With DFT-HSE06, we obtain for orthorhombic Ag3BrI2 in Imm2 a calculated VBM–CBM gap of 2.38 eV.
Calculations on zinc-blende AlP in F-43m (+3% biaxial strain in the (111) plane, other dimensions held) with optPBE-vdW yield a calculated VBM–CBM gap of 1.72 eV. As measured, unstrained AlP (F-43m) has a band gap of 2.45 eV (300 K, indirect).
Calculations on orthorhombic SO2Cl2 in Fdd2 with HSE06+D3 yield a calculated VBM–CBM gap of 5.92 eV.
With DFT-HSE06, we obtain for monoclinic PdNdKO3 in C2/m (remark: 4f levels left out) a calculated VBM–CBM gap of 2.36 eV.
With DFT-HSE06, we obtain for cubic SnMnSr2O6 in Fm-3m a calculated VBM–CBM gap of 2.07 eV.
Calculations on orthorhombic AlTlOS in Pca2_1 with DFT-HSE06 yield a calculated VBM–CBM gap of 2.00 eV.
With DFT-HSE06, we obtain for Na3NpO4(OH)2 in Fdd2 a calculated VBM–CBM gap of 3.58 eV.
With DFT-r2SCAN, we obtain for monoclinic Ti5HfN5 in C2/m a calculated VBM–CBM gap of 0.00 eV.
Calculations on tetragonal Pb2CsBr5 with r2SCAN+D4 yield a calculated VBM–CBM gap of 3.44 eV. Experimentally, it has an optical gap of 3.4 eV (tetragonal layered, single crystal, UV-vis absorption).
Calculations on Pd3Cu2Ag in P-3m1 with DFT-r2SCAN yield a calculated VBM–CBM gap of 0.00 eV.
With PBEsol0, we obtain for monoclinic Sn7Fe7F34 in C2/m (constrained to the Fe7Pb7F34 lattice) (remark: doubtful: the cell isn't fully relaxed) a calculated VBM–CBM gap of 2.25 eV.
Calculations on tetragonal NbSn2Te2 in I4/mmm with HSE06+D3(BJ) yield a calculated VBM–CBM gap of 0.00 eV.